Simulation summary

With DFT (PBEsol), we obtain for trigonal NiIr2 [No. 164] a lowest zone-center optical phonon frequency (negative if imaginary) of 99.05 1/cm, a mean coefficient of linear thermal expansion at T = 300 K of 7.090 ×10⁻⁶ K⁻¹, an α_⊥c(300 K) of 6.876 ×10⁻⁶ K⁻¹, a linear thermal expansion coefficient parallel to the c axis at 300 K of 7.517 ×10⁻⁶ K⁻¹, a mode-averaged Grüneisen parameter at T = 300 K of 2.263 and a C_p at 300 K of 74.67 J/(mol K).
With PBEsol+DMFT, we obtain for trigonal ZrV5N6 [No. 164] a Sommerfeld parameter γ of 33.54 mJ/(mol K²).
Calculations on monoclinic Ba2CaCuMn2F14 [No. 15] with r2SCAN+U yield a phonon contribution to the entropy (T = 50 K) of 46 J/(mol K), a phonon contribution to the entropy (T = 100 K) of 156 J/(mol K), a phonon contribution to the entropy (T = 200 K) of 364 J/(mol K), a phonon contribution to the entropy (T = 298 K) of 524 J/(mol K), a phonon contribution to the entropy (T = 600 K) of 846 J/(mol K) and a phonon contribution to the entropy (T = 1000 K) of 1094 J/(mol K).
With PBEsol+DMFT, we obtain for tetragonal Co3Ni4 [No. 139] a Sommerfeld parameter γ of 136.99 mJ/(mol K²).
With r2SCAN, harmonic, we obtain for tetragonal Cu2ZnGeO4 [No. 122] a ratio of upper to lower edge energy of the lowest-energy phonon gap with the r2SCAN meta-GGA (taken as 1 if gapless) of 1.45, a r2SCAN-calculated energy of zero-point motion of 63.6 meV/atom and a S_vib(298 K, r2SCAN) of 193.6 J/(mol K).
Calculations on monoclinic Hf2Zr2C3 [No. 12] with r2SCAN meta-GGA yield an E_above_hull of 20 meV/atom, a cohesion energy of 7.65 eV per atom, a D(E_F) of 0.32 per eV per atom, a Sommerfeld constant without mass enhancement of 5.32 mJ/(mol K²), a density of 9.35 g/cm^3 and a DFT+SOC formation energy of -0.946 eV per atom.
Calculations on tetragonal CaIn2Bi2 [No. 139] with r2SCAN+rVV10 yield an E_above_hull of 134 meV/atom, a cohesion energy of 2.81 eV per atom, a D(E_F) of 0.41 per eV per atom, a Sommerfeld constant without mass enhancement of 4.75 mJ/(mol K²), a density of 7.40 g/cm^3 and a DFT+SOC formation energy of -0.296 eV per atom.
Calculations on Pt6AuSn [P4/mmm] with r2SCAN meta-GGA yield an E_above_hull of 50 meV/atom, a cohesion energy of 5.24 eV per atom, a D(E_F) of 1.02 per eV per atom, a Sommerfeld constant without mass enhancement of 19.12 mJ/(mol K²), a density of 19.24 g/cm^3 and a DFT+SOC formation energy of -0.129 eV per atom.
With r2SCAN+rVV10, we obtain for monoclinic Tl2InPaSe4 [No. 10] an E_above_hull of 64 meV/atom, a cohesion energy of 4.04 eV per atom, a D(E_F) of 0.40 per eV per atom, a Sommerfeld constant without mass enhancement of 7.44 mJ/(mol K²), a density of 7.64 g/cm^3 and a DFT+SOC formation energy of -0.879 eV per atom.
Calculations on monoclinic Ba2CoIr3Cu2 [No. 6] with PBEsol+DMFT yield a Sommerfeld parameter γ of 72.632 mJ/(mol K²).
With r2SCAN meta-GGA, we obtain for AgAuGa2O4 [P-6m2] a C_V,m at 50 K of 33.6 J/(mol K), a C_V,m at 100 K of 72.8 J/(mol K), a C_V,m at 200 K of 128.8 J/(mol K), a C_V,m at 298 K of 158.4 J/(mol K), a C_V,m at 600 K of 187.2 J/(mol K) and a C_V,m at 1000 K of 195.2 J/(mol K).
Calculations on Ta2NbCN2 [Imm2] with PBEsol+DMFT yield a Sommerfeld parameter γ of 3.066 mJ/(mol K²).
With r2SCAN+rVV10, we obtain for tetragonal Cu2MoSe4 [No. 121] a C_V,m at 50 K of 56.7 J/(mol K), a C_V,m at 100 K of 110.6 J/(mol K), a C_V,m at 200 K of 151.2 J/(mol K), a C_V,m at 298 K of 163.1 J/(mol K), a C_V,m at 600 K of 171.5 J/(mol K) and a C_V,m at 1000 K of 173.6 J/(mol K).
Calculations on hexagonal ScTe [No. 187] with PET-OMAD-S (machine-learned potential) yield a lowest zone-center optical phonon frequency (negative if imaginary) of 213.5 1/cm, a mean coefficient of linear thermal expansion at T = 300 K of 12.00 ×10⁻⁶ K⁻¹, an α_⊥c(300 K) of 11.77 ×10⁻⁶ K⁻¹, a linear thermal expansion coefficient parallel to the c axis at 300 K of 12.45 ×10⁻⁶ K⁻¹, a mode-averaged Grüneisen parameter at T = 300 K of 1.493 and a C_p at 300 K of 48.26 J/(mol K).
With r2SCAN meta-GGA, we obtain for orthorhombic NaBF4 a C_V,m at 50 K of 31.8 J/(mol K), a C_V,m at 100 K of 60.0 J/(mol K), a C_V,m at 200 K of 89.4 J/(mol K), a C_V,m at 298 K of 106.8 J/(mol K), a C_V,m at 600 K of 132.6 J/(mol K) and a C_V,m at 1000 K of 142.8 J/(mol K). As measured, NaBF4 (Cmcm) has a heat capacity of 120.3 J/(mol K) (298.15 K, evaluated compilation).
Calculations on rhombohedral Li2BaIn2Sn2 [No. 166] with r2SCAN meta-GGA yield an E_above_hull of 0.0 meV/atom, a cohesion energy of 2.90 eV per atom, a D(E_F) of 0.11 per eV per atom, a Sommerfeld constant without mass enhancement of 1.75 mJ/(mol K²), a density of 5.47 g/cm^3 and a DFT+SOC formation energy of -0.540 eV per atom.
With r2SCAN meta-GGA, we obtain for trigonal La2Y7 [No. 162] a cohesion energy of 4.03 eV per atom, a D(E_F) of 1.06 per eV per atom, a Sommerfeld constant without mass enhancement of 22.50 mJ/(mol K²) and a density of 4.80 g/cm^3.
Calculations on tetragonal ordered Hf0.5Ti0.5Ag [No. 99] with r2SCAN meta-GGA yield an E_above_hull of 17 meV/atom, a cohesion energy of 4.26 eV per atom, a D(E_F) of 0.59 per eV per atom, a Sommerfeld constant without mass enhancement of 2.78 mJ/(mol K²), a density of 10.11 g/cm^3 and a DFT+SOC formation energy of -0.069 eV per atom.
Calculations on orthorhombic Cu2Cr3HfS8 [No. 53] with r2SCAN meta-GGA yield an E_above_hull of 0.0 meV/atom, a cohesion energy of 4.52 eV per atom, a D(E_F) of 0.32 per eV per atom, a Sommerfeld constant without mass enhancement of 10.6 mJ/(mol K²), a density of 4.78 g/cm^3 and a DFT+SOC formation energy of -1.071 eV per atom.
Calculations on monoclinic ZrNbSi2 [No. 14] with PET-MAD, harmonic, at constant volume, on a structure that the potential relaxed and DFT didn't yield a MLIP harmonic C_V(298 K) of 88.4 J/(mol K).
Calculations on hexagonal Pt5Ni [No. 189] with PBEsol+DMFT yield a Sommerfeld parameter γ of 32.670 mJ/(mol K²).
With r2SCAN+rVV10, we obtain for melt-quenched amorphous 53.2In2O3-27Ga2O3-19.8GeO2 (mol%) (remark: a learned potential made the glass) a S_vib(300 K) of 2.53 k_B per atom and a ZPE of 65.7 meV/atom.
Calculations on Y4Co7Si6 [Im-3m] with r2SCAN meta-GGA yield an E_above_hull of 136 meV/atom, a cohesion energy of 5.12 eV per atom, a D(E_F) of 0.61 per eV per atom, a Sommerfeld constant without mass enhancement of 24.5 mJ/(mol K²) and a density of 6.07 g/cm^3.
With r2SCAN meta-GGA, we obtain for cubic YMg2Zn [No. 216] an E_above_hull of 53 meV/atom, a cohesion energy of 2.44 eV per atom, a D(E_F) of 0.39 per eV per atom, a Sommerfeld constant without mass enhancement of 3.72 mJ/(mol K²) and a density of 3.89 g/cm^3.
Calculations on orthorhombic Sr2IrCuAl4 [No. 38] with r2SCAN meta-GGA yield an E_above_hull of 4 meV/atom, a cohesion energy of 4.15 eV per atom, a D(E_F) of 0.45 per eV per atom, a Sommerfeld constant without mass enhancement of 8.48 mJ/(mol K²), a density of 5.13 g/cm^3 and a DFT+SOC formation energy of -0.520 eV per atom.
Calculations on Rh4CoAl5 [P4/mmm] with PBEsol+DMFT yield a Sommerfeld parameter γ of 7.81 mJ/(mol K²).
Calculations on monoclinic Nb2MoSe6 [No. 12] with r2SCAN+rVV10 yield an E_above_hull of 76 meV/atom, a cohesion energy of 4.82 eV per atom, a D(E_F) of 0.30 per eV per atom, a Sommerfeld constant without mass enhancement of 6.30 mJ/(mol K²) and a density of 6.33 g/cm^3.
With r2SCAN meta-GGA, we obtain for monoclinic Ca6LaZn2 [No. 12] an E_above_hull of 63 meV/atom, a cohesion energy of 2.23 eV per atom, a D(E_F) of 0.89 per eV per atom, a Sommerfeld constant without mass enhancement of 18.90 mJ/(mol K²) and a density of 2.73 g/cm^3.
Calculations on VCo4Al3 [P4/mmm] with PBEsol+DMFT yield a Sommerfeld parameter γ of 33.296 mJ/(mol K²).
Calculations on orthorhombic HoPtGa [No. 62] with r2SCAN meta-GGA (remark: 4f levels left out) yield an E_above_hull of 0.0 meV/atom, a D(E_F) of 0.48 per eV per atom, a Sommerfeld constant without mass enhancement of 3.36 mJ/(mol K²), a density of 12.46 g/cm^3 and a DFT+SOC formation energy of -1.215 eV per atom.
With r2SCAN meta-GGA, we obtain for tetragonal TiNb2Ru5B2 [No. 127] an E_above_hull of 0.0 meV/atom, a cohesion energy of 6.76 eV per atom, a D(E_F) of 0.27 per eV per atom, a Sommerfeld constant without mass enhancement of 6.4 mJ/(mol K²) and a density of 9.75 g/cm^3.
Calculations on rhombohedral YZn9In2 [No. 166] with r2SCAN meta-GGA yield an E_above_hull of 101 meV/atom, a cohesion energy of 1.97 eV per atom, a D(E_F) of 0.30 per eV per atom, a Sommerfeld constant without mass enhancement of 8.5 mJ/(mol K²) and a density of 7.36 g/cm^3.